DFT results

formula & symmetry & case & method & remark & calculated smallest direct gap [eV] & measured \\
\hline
HgAg$_2$SiS$_3$Te & Cm, #8 & - & hybrid DFT (HSE06) & - & 1.376 & - \\
Ga$_3$Tl$_3$SeS$_2$Te$_3$ & P1, #1 & - & HSE12 & doubtful & 1.226 & - \\
HfLaNaO$_4$ & P4/nmm, #129 & using the NaLaTiO$_4$ cell parameters & GW (G0W0 from r2SCAN) & - & 5.386 & - \\
TiGeO$_4$ & I4$_1$/a, #88 & - & DD-r2SCANH & - & 4.729 & - \\
chalcopyrite CdGeAs$_2$ & I$\bar{4}$2d, #122 & - & hybrid DFT (HSE06) & - & 0.429 & band gap = 0.53 eV \\
naphthalene (C$_{10}$H$_8$) & - & - & HSE06+D3 & - & 4.099 & band gap = 5.5 eV (upper end of the quoted range of measured gaps) \\
BiSeBr & R3m & - & rev-vdW-DF2 & - & 1.248 & BiSeBr (Pnma): smallest direct gap = 1.54 eV (film, room-temperature photoluminescence peak) \\
SnPbMg$_2$Se$_4$ & P2/m, #10 & - & M06-SX & - & 1.281 & - \\
Zn$_4$SiGeO$_8$ & C2/m, #12 & - & DFT (PBEsol) & - & 1.681 & - \\
ZnLuPO & R$\bar{3}$m, #166 & +1.2% [0001] uniaxial strain & DFT (PBEsol) & - & 0.883 & - \\
RhTiAs & F$\bar{4}$3m, #216 & +1% [111] uniaxial strain & B1WC & - & 2.568 & - \\
B$_4$PAsSb$_2$ & R3m, #160 & +0.5% [11$\bar{2}$0] uniaxial strain & DFT (LDA) & - & 1.271 & - \\